{"compound": "Ag3SCl", "space_group": "Pm-3m", "method": "r²SCAN", "formation energy from the elements [eV atom⁻¹]": -0.25}
{"compound": "La3Mn2As2F7", "space_group": "Imm2", "method": "r2SCAN+U", "formation energy from the elements [eV atom⁻¹]": -3.18}
{"compound": "HgCd2PoSe2", "space_group": "Imm2", "method": "r²SCAN", "formation energy from the elements [eV atom⁻¹]": -0.48}
{"compound": "K2BeCl4", "space_group": "Fd-3m", "experiment": "K2BeCl4 (phase not stated): formation enthalpy = -1406.7 kJ/mol (298 K)", "method": "r2SCAN+rVV10", "formation energy from the elements [eV atom⁻¹]": -1.99}
{"compound": "molybdenum(IV) telluride (MoTe2)", "space_group": "Pmn21", "experiment": "MoTe2 (P21/m): formation enthalpy = -84 kJ/mol, or -0.2902 eV/atom (powder, 298.15 K, quoted from O'Hare and Hope)", "method": "r2SCAN+rVV10", "formation energy from the elements [eV atom⁻¹]": -0.29}
{"compound": "potassium triborate (KB3O5)", "space_group": "P21/c", "experiment": "K2B6O10 (phase not stated): formation enthalpy = -1107.4 kcal/mol, or -2.6679 eV/atom (polycrystal, 298 K, solution calorimetry)", "method": "r2SCAN+rVV10", "formation energy from the elements [eV atom⁻¹]": -2.60}
{"compound": "potassium azide (KN3)", "space_group": "Pnnm", "experiment": "KN3 (I4/mcm): formation enthalpy = -0.33 kcal/mol", "method": "r2SCAN+rVV10", "formation energy from the elements [eV atom⁻¹]": -0.20}
{"compound": "Li6BBiN2", "space_group": "P1", "method": "r²SCAN", "formation energy from the elements [eV atom⁻¹]": -0.80}